Computed values

| Formula | Space group | expt. | Theory | Result |
|---|---|---|---|---|
| CsNa2BO3 | Pmmn | - | r2SCAN | heat of formation -2.13 eV per atom |
| lead scandium antimonate (Pb2ScSbO6) | R3 | - | HSE06 | heat of formation -1.87 eV per atom |
| SrCa3O4 | Pm-3m | - | rigid-ion Morse (force field) | energy of mixing ΔE_mix (reference states: SrO and CaO, both in space group Fm-3m) 45.14 meV per atom |
| bromargyrite (silver bromide) | - | density 6.44 g/cm³ (cubic), cohesive energy 477 kJ/mol (heats of formation) | r²SCAN+rVV10 | density 6.61 g/cc; formation energy with respect to competing phases -53 meV per atom; cohesive energy 2.76 eV per atom |
| TaNSe | C2/m | - | HSE06@PBE | calculated bandgap 1.21 eV |
| TmPt3 | Pm-3m | - | r2SCAN | density 18.74 g/cc; density of states at the Fermi level 0.72 per eV per atom |
| Na4FeOF4 | P21/m | - | r²SCAN+U | density 3.35 g/cc; formation energy with respect to competing phases 65 meV per atom |
| RbNbSe2S | Cmc21 | - | r²SCAN+rVV10 | magnetization M 0.00 μB/atom |
| alpha-ThSi2-type LaSi2 | I41/amd | band gap 0 eV (a metal, no gap) | PW91 | calculated bandgap 0.00 eV |
| AlBP2 | Cm | - | PBE | average volume per atom 15.9 A^3/atom |
| CsZnSb2 | I4/mmm | - | r²SCAN+rVV10 | heat of formation -0.34 eV per atom |
| KPdCrF6 | F-43m | - | r2SCAN | density 3.85 g/cc; formation energy with respect to competing phases 29 meV per atom; cohesive energy 4.06 eV per atom |